compound; space group; system; theory; κ_ph [W/(m K)]; κ_L (isotopically pure) [W/(m K)]; lattice thermal conductivity at a grain size of 100 nm [W/(m K)]; lattice contribution to the thermal diffusivity [mm²/s]; ρc_v [MJ/(m³ K)]; mode-heat-capacity-weighted average anharmonic linewidth as a percentage of frequency; expt.
Sm3TaO7; C2221; at 600 K; DFT (r2SCAN); 1.8; 1.8; 1.6; 0.67; 2.75; 7.5; -
BaO (barium monoxide); P63/mmc, no. 194; at 300 K; r²SCAN+rVV10; 7.0; 7.0; 4.5; 4.5; 1.56; 5.3; BaO (Fm-3m): thermal conductivity 3 W/(m K) (300 K, experimental value quoted from Landolt-Börnstein)